- Ba5Te4Se (Immm): HSE06 electronic permittivity 5.15, refractive index 2.27, birefringence 0.003, reflectance below the gap 0.151, electronic polarisability 57.8 Å³ per formula unit
- Ag5CuF8 (I-4): HSE06 electronic permittivity 4.02, refractive index 2.01, birefringence 0.324, reflectance below the gap 0.112, electronic polarisability 21.9 Å³ per formula unit
- GaSbO4 (I41md): r2SCAN electronic permittivity 4.08, ionic permittivity 7.82, refractive index 2.02, birefringence 0.074, reflectance below the gap 0.114, electronic polarisability 7.80 Å³ per formula unit
- wolframite-type manganese tungsten oxide: HSE06 electronic permittivity 4.71, refractive index 2.17, birefringence 0.144, reflectance below the gap 0.136, electronic polarisability 9.19 Å³ per formula unit; vs measured: electronic permittivity = 6.25 (monoclinic wolframite-type, single crystal, along c, 10 K, polarized infrared reflectivity), refractive index = 2.22 (huebnerite, at 589 nm), size of the birefringence = 0.13 (hübnerite, single crystal, at 589 nm)
- Mg2CrF6 (P4_2/mnm): r²SCAN+U and HSE06 (remark: has imaginary modes) electronic permittivity 2.08, refractive index 1.44, birefringence 0.014, reflectance below the gap 0.033, electronic polarisability 6.50 Å³ per formula unit, highest polar longitudinal frequency 609 cm-1
- Zn2GaCr3Se8 (R-3m): HSE06 electronic permittivity 8.82, refractive index 2.97, birefringence 0.050, reflectance below the gap 0.246, electronic polarisability 51.0 Å³ per formula unit
- bixbyite diindium trioxide (Ia-3): r²SCANh electronic permittivity 4.06, lowest optical vibration at Γ 100 cm⁻¹, highest vibration at Γ, with the longitudinal shift 633 cm⁻¹; vs measured: electronic permittivity = 3.95
- Ba2PCl (R-3m): HSE06 electronic permittivity 4.88, refractive index 2.21, birefringence 0.212, reflectance below the gap 0.142, electronic polarisability 18.7 Å³ per formula unit
- LaAgOTe (P4/nmm): r2SCAN electronic permittivity 7.46, ionic permittivity 12.1, refractive index 2.73, birefringence 0.057, reflectance below the gap 0.215, electronic polarisability 14.6 Å³ per formula unit
- CaVO2 (R-3m): HSE06 electronic permittivity 4.45, refractive index 2.11, birefringence 0.054, reflectance below the gap 0.127, electronic polarisability 5.92 Å³ per formula unit
- MnCrVO4 (Imma): r²SCAN+U and HSE06 (remark: has imaginary modes) electronic permittivity 4.51, refractive index 2.12, birefringence 0.063, reflectance below the gap 0.129, electronic polarisability 9.86 Å³ per formula unit, highest polar longitudinal frequency 699 cm-1
- Y4AgBiS8 (R3m): r²SCAN and r²SCAN+rVV10 electronic permittivity 5.98, ionic permittivity 7.39, refractive index 2.45, birefringence 0.061, reflectance below the gap 0.176, electronic polarisability 54.2 Å³ per formula unit
- BaAgSF (P4/nmm): HSE06 electronic permittivity 4.51, refractive index 2.12, birefringence 0.220, reflectance below the gap 0.129, electronic polarisability 10.9 Å³ per formula unit
- zircon-type hafnium(IV) silicate: r²SCANh electronic permittivity 3.58, lowest optical vibration at Γ 147 cm⁻¹, highest vibration at Γ, with the longitudinal shift 1124 cm⁻¹; vs measured: HfSiO4 (phase not stated): electronic permittivity = 3.8
- KMnBr3 (Pnma): r²SCAN+U+rVV10 and PBEsol+U electronic permittivity 3.60, ionic permittivity 4.15, refractive index 1.90, birefringence 0.056, reflectance below the gap 0.096, electronic polarisability 15.6 Å³ per formula unit
- BaCdS2 (Pnma): HSE06 electronic permittivity 5.32, refractive index 2.31, birefringence 0.009, reflectance below the gap 0.156, electronic polarisability 14.8 Å³ per formula unit